First-principles data

compound & space group & functional & result & experiment \\
\hline
Fr2VCl6 & I4/mmm & HSE06 & largest sphere-integrated V moment magnitude 0.95 Bohr magnetons & - \\
tetragonal spinel NiRh$_2$O$_4$ & - & HSE06 & largest sphere-integrated Ni moment magnitude 1.66 Bohr magnetons & - \\
triclinic AgNb$_2$F$_{12}$ & P$\bar{1}$ & HSE06 & largest sphere-integrated Ag moment magnitude 0.67 Bohr magnetons & - \\
Ruddlesden-Popper Sr$_4$Fe$_3$O$_{10}$ & - & HSE06 & largest sphere-integrated Fe moment magnitude 3.62 Bohr magnetons & - \\
monoclinic PdF$_5$ & C2/c & HSE06 & largest sphere-integrated Pd moment magnitude 0.37 Bohr magnetons; largest sphere-integrated F moment magnitude 0.15 Bohr magnetons & - \\
rhombohedral CaNi$_2$TeO$_6$ & R3 & HSE06 & largest sphere-integrated Ni moment magnitude 1.71 Bohr magnetons & - \\
KCr(PO4)F & Pna21 & HSE06 & largest sphere-integrated Cr moment magnitude 2.45 Bohr magnetons & - \\
CsBe2MnCl8 & P-1 & HSE06 & largest sphere-integrated Mn moment magnitude 3.83 Bohr magnetons & - \\
NiCoSe6 & P-1 & HSE06 & largest sphere-integrated Ni moment magnitude 1.18 Bohr magnetons; largest sphere-integrated Co moment magnitude 0.11 Bohr magnetons & - \\
CuMg30ZnO32 & P4/mmm & HSE06 & largest sphere-integrated Cu moment magnitude 0.77 Bohr magnetons & - \\
monoclinic Na$_4$RuN$_3$ & Cc & HSE06 & largest sphere-integrated Ru moment magnitude 0.31 Bohr magnetons; largest sphere-integrated N moment magnitude 0.29 Bohr magnetons & - \\
cubic K$_2$AgFeF$_6$ & Fm$\bar{3}$m & HSE06 & largest sphere-integrated Fe moment magnitude 4.10 Bohr magnetons & - \\
rhombohedral Ba$_4$RhRe$_2$O$_{12}$ & R3m & HSE06 & largest sphere-integrated Re moment magnitude 0.37 Bohr magnetons & - \\
orthorhombic Tl$_2$CuBrCl$_3$ & Immm & HSE06 & largest sphere-integrated Cu moment magnitude 0.66 Bohr magnetons & - \\
CaVO3 & P-1 & HSE06 & largest sphere-integrated V moment magnitude 0.76 Bohr magnetons & - \\
HfNb2Se6 & C2/m & HSE06 & largest sphere-integrated Nb moment magnitude 0.29 Bohr magnetons & - \\
tetragonal Ag$_4$NiF$_6$ & P4/mnc & HSE06 & largest sphere-integrated Ni moment magnitude 1.74 Bohr magnetons & - \\
monoclinic Co(HSeO$_3$)$_2$·2H$_2$O & P2$_1$/c & HSE06 & largest sphere-integrated Co moment magnitude 2.63 Bohr magnetons & - \\
tetragonal ZrVO$_4$ & I4$_1$/a & HSE06 & largest sphere-integrated V moment magnitude 0.75 Bohr magnetons & - \\
monoclinic Rb$_2$IrO$_2$F$_4$ & C2/m & HSE06 & largest sphere-integrated Ir moment magnitude 0.31 Bohr magnetons; largest sphere-integrated O moment magnitude 0.22 Bohr magnetons & - \\
triclinic La$_4$Co$_3$RuO$_{12}$ & P$\bar{1}$ & HSE06 & largest sphere-integrated Co moment magnitude 2.63 Bohr magnetons; largest sphere-integrated Ru moment magnitude 1.67 Bohr magnetons; largest sphere-integrated O moment magnitude 0.15 Bohr magnetons & - \\
sarcopside-type Co$_3$(PO$_4$)$_2$ & - & HSE06 & largest sphere-integrated Co moment magnitude 2.64 Bohr magnetons & ordered moment 3.49 μB (single crystal, for Co, 4.2 K, single-crystal neutron diffraction) \\
rhombohedral CrPu(BO$_3$)$_2$ & R$\bar{3}$ & HSE06 & largest sphere-integrated Pu moment magnitude 4.49 Bohr magnetons; largest sphere-integrated Cr moment magnitude 2.50 Bohr magnetons & - \\
monoclinic Zn$_2$MnO$_3$ & Cc & HSE06 & largest sphere-integrated Mn moment magnitude 4.03 Bohr magnetons & - \\
monoclinic MnGe$_2$F$_6$ & C2/c & HSE06 & largest sphere-integrated Mn moment magnitude 4.29 Bohr magnetons & - \\
monoclinic W$_{17}$O$_{47}$ & P2/m & HSE06 & largest sphere-integrated W moment magnitude 0.40 Bohr magnetons & - \\
orthorhombic CsCuAlF$_6$ & Pnma & HSE06 & largest sphere-integrated Cu moment magnitude 0.84 Bohr magnetons & - \\
tetragonal Rb$_2$MnF$_4$ & I4/mmm & HSE06 & largest sphere-integrated Mn moment magnitude 4.26 Bohr magnetons & - \\
Na4Sc3RuO8 & R-3m & HSE06 & largest sphere-integrated Ru moment magnitude 0.69 Bohr magnetons & - \\
monoclinic LiAg$_5$F$_8$ & C2 & HSE06 & largest sphere-integrated Ag moment magnitude 0.57 Bohr magnetons; largest sphere-integrated F moment magnitude 0.11 Bohr magnetons & - \\
tetragonal Rb$_2$NiF$_4$ & I4/mmm & HSE06 & largest sphere-integrated Ni moment magnitude 1.75 Bohr magnetons & - \\
rhombohedral Zn$_2$V$_3$O$_8$ & R$\bar{3}$m & HSE06 & largest sphere-integrated V moment magnitude 0.82 Bohr magnetons & - \\